Computed values

Within r2SCAN+rVV10, OsPS (space group P21/c, no. 14) is found to have a shear modulus of 147 GPa and a Young's modulus of 358 GPa.

Within r2SCAN+rVV10, In2S3 (space group Fddd, no. 70) is found to have a volume of 22.6 Å³ per atom. When In2S3 (R-3c) is measured, the volume is 21.83 Å³/atom (diffraction).

Within DD-RSH-CAM, Be on Y's site in cubic Y2O3 (space group Ia-3) (site 8a at 0 0 0) is found to have a zero phonon line (electron capture at charge 0) of 4.49 eV, a relaxation energy (electron capture at charge 0) of 1.45 eV, a mean phonon energy (electron capture at charge 0) of 49 meV, a lower bound on the Huang Rhys factor (electron capture at charge 0) of 29.7, a classical barrier to nonradiative capture (electron capture at charge 0) of 1.60 eV and an emission peak if radiative (electron capture at charge 0) of 3.04 eV.

Within r2SCAN+U, NiPdO3 (space group R-3, no. 148) is found to have a bulk modulus of 200 GPa.

wolframite-type MgWO4 (space group P2/c, no. 13) (gap: HSE06, wavelength: 1000, thickness: 500) was studied in r2SCAN with independent particles and HSE06's gap, at 1000 nm, where its refractive index at 1000 nm, if that lies below the direct gap equals 2.10 and its birefringence at 1000 nm, if that lies below the direct gap equals 0.102.

Within SevenNet-l3i5 (machine-learned potential), PbTe (space group P63/mmc) (+1.6% uniaxial strain along [11-20], other dimensions held) (remark: without LO-TO splitting) is found to have a highest zone-center phonon of 95 cm⁻¹. In the lab, unstrained PbTe (Fm-3m) shows a highest zone-centre phonon of 31.7 cm⁻¹ (a transverse optical mode, at 300 K).

Within MACE-MPA-0 (machine-learned potential), Sc6SnSiO2 (space group Fm-3m, no. 225) is found to have a volume of 17.4 Å³ per atom.

Within HSE06, K5AuO2S (space group P4/mmm) (remark: without LO-TO splitting) is found to have a highest zone-center phonon of 613 cm⁻¹.

Within r2SCAN, SrCaGa4O8 (space group Imm2, no. 44) is found to have a static dielectric constant of 13.5.

calcite-type GaBO3(10-11) surface (terminated by half a plane of BO, with O beneath, from the bulk band edges) was studied in r2SCAN, where its surface ionization energy equals 8.28 eV.

Within r2SCAN, Ni2FeO4 (space group Fd-3m, no. 227) is found to have a mean spins with what they induce (Fe) of 2 μB.

alpha-MnTe2O5 was studied in r2SCAN+U, where its nearest neighbours (Te–O) equals 1.88 Å and its nearest neighbours (Mn–O) equals 2.11 Å.

Within r2SCAN, V2CrCo3Ga2 (space group Pn-3m) is found to have a reflectance (450 nm) of 65 %, a reflectance (550 nm) of 63 %, a reflectance (633 nm) of 56 % and a reflectance (650 nm) of 54 %.

Within r2SCAN, Y2Hg2In (space group P4/mbm, no. 127) is found to have a volume of 25.5 Å³ per atom.

Ge31Se33Te36 glass was studied in r2SCAN with HSE06's shift (remark: a learned potential made the glass), where its refractive index at 1550 nm equals 3.519.

Co3Ga2Ge (space group Cmmm, no. 65) was studied in r2SCAN, where its field gradient Vzz (Ga) equals 0.95 ×10²¹ V/m², its field gradient's asymmetry (Ga) equals 0.56, its quadrupole coupling size (Ga) equals 3.93 MHz, its highest NQR line (Ga) equals 2.07 MHz, its field gradient Vzz (Ge) equals -2.50 ×10²¹ V/m² and its field gradient's asymmetry (Ge) equals 0.41.

Tb2InGe2 (space group P4/mbm, no. 127) was studied in r2SCAN, where its resistivity times mean free path along worst axis equals 23.3 ×10⁻¹⁶ Ω m².

Within r2SCAN+rVV10, the Ag (110)/ZnSiAs2 (101) interface is found to have a shortest distance across of 2.54 Å and an interface dipole of -0.572 eV.

Within r2SCAN, Ni3PtSi4 (space group P21/m) (at 300 K) is found to have a median free path (heat carriers) of 53 nm, a median speed (heat carriers) of 3.0 km/s and a median lifetime (heat carriers) of 16 ps.

Within HSE06, Na2MnSiO4 (space group Pc, no. 7) is found to have a sizes of the largest moments within atomic spheres (Mn) of 4.05 μB.

Within r2SCAN, beta-Ag3VO4(101) surface is found to have a surface energy of 0.45 J/m².

Within r2SCAN+rVV10 with HSE06 band edges, the PbS (100)/Ba5Ta4O15 (0001) heterointerface is found to have a valence offset (film less substrate) of 2.84 eV.

Within r2SCAN shifted to the HSE06 gap+SOC, Rb3PbZn2F9 (space group P-3m1) is found to have a refractive index at long wavelengths of 1.59, an electronic permittivity of 2.53, a refractive index at 589 nm of 1.61, a birefringence at long wavelengths of 0.007, a birefringence at 589 nm of 0.006 and a Abbe number of 43.

Sr2CoGaN (space group P4/mmm) was studied in r2SCAN, where its log moment slope with log volume equals 0.85 and its hydrostatic bulk modulus equals 55.9 GPa.

vergasovaite (Cu3MoO5(SO4)) was studied in HSE06, where its calculated band gap equals 3.56 eV.

Within PBEsol, YHfAu4 (space group P4/mmm) is found to have a lowest optical phonon at the zone centre (negative if imaginary) of 62.60 cm⁻¹, a resistivity from phonons at 300 K (in the basal plane) of 12.69 μΩ cm, a resistivity from phonons at 300 K (along c) of 40.43 μΩ cm, an electron-phonon coupling constant λ of 0.207 and an electrons' mean free path at 300 K of 14.59 nm.

InScAl3N5 (space group R3m, no. 160) (-1.2% uniaxial strain along [0001]) was studied in PBEsol, where its energy relative to the unstrained cell equals 1.720 meV/atom and its uniaxial stress, positive in tension equals -3.755 GPa.

Within r2SCAN, Ba2Cu3RhF12 (space group R-3m) is found to have a density of 5.06 g/cm³.

Within HSE06, C on Al's site next to Y on Al's site in α-Al2O3 (space group R-3c) (remark: C_Al–Y_Al(-3) can rearrange into a lower defect; C_Al–Y_Al(-3) is lower with its parts further apart; C_Al–Y_Al(-3) has rearranged away from the named sites) is found to have a transition level above valence band (-1/-3) of 6.10 eV and a transition level below conduction band (-1/-3) of 2.01 eV.

Within r2SCAN, MnPt6Zn (space group P4/mmm, no. 123) is found to have a magnetic moment of 0.54 μB per atom.

Within HSE06, Bi3(TeO6)(BO3) (space group P63, no. 173) is found to have a calculated band gap of 4.12 eV.

MnNiF6(11-20) surface (space group R-3, no. 148) (4.9 Å film) was studied in HSE06, where its calculated band gap equals 2.24 eV.